Calculated properties

r²SCAN predicts that FeRh4Zn2Ge (#123) has an interband ε2 (0.5 eV) of 31, an interband ε2 (0.75 eV) of 25, an interband ε2 (1 eV) of 24, an interband ε2 (1.25 eV) of 24, an interband ε2 (1.5 eV) of 24 and an interband ε2 (2 eV) of 24. HSE gives the BaScCuTe3 (001) surface (#11) (film 9.2 angstroms in thickness) a calculated band gap of 1.59 eV. r²SCAN gives YZrCo2 (#123) (remark: metallic, and in good metals electrons carry most of the heat) a bulk over shear modulus of 1.70, a longitudinal sound speed of 5.09 km/s, a transverse sound speed of 2.92 km/s, a mean sound speed of 3.25 km/s, a Debye temperature of 369 K and a minimum lattice thermal conductivity of 0.89 W/(m K). r²SCAN gives the Mg5CdO6 (111) surface (#12) (Mg2O termination above O) an empty surface states below conduction bottom of 0.96 eV and a tensile surface stress averaged over directions of 1.7 N/m. r2SCAN+rVV10 predicts that monoclinic Ag2SiS3(001) covered by tetragonal ZnSb2O6(100) has a work of separation of 0.58 J/m², a shortest distance across of 2.36 Å and an interface dipole of 0.72 eV. MS2 predicts that ScFeBC (P4/nmm) has a net moment of 0.44 μB/atom. Experiment gives W0.5Mo0.5S2 (alloy, P63/mmc) a band gap of 1.4 eV (photoluminescence at ambient conditions). TASK gives ordered W0.5Mo0.5S2 (#187) a calculated band gap of 1.13 eV. r²SCAN predicts that CuMnHfS4 (Imma) has a plasma frequency of 0.46 eV, a rms Fermi velocity of 1.56 ×10⁵ m/s, a resistivity times mean free path of 412 ×10⁻¹⁶ Ω m², a lowest plasma frequency of 0.29 eV, a highest plasma frequency of 0.62 eV and a resistivity times mean free path along best axis of 241 ×10⁻¹⁶ Ω m².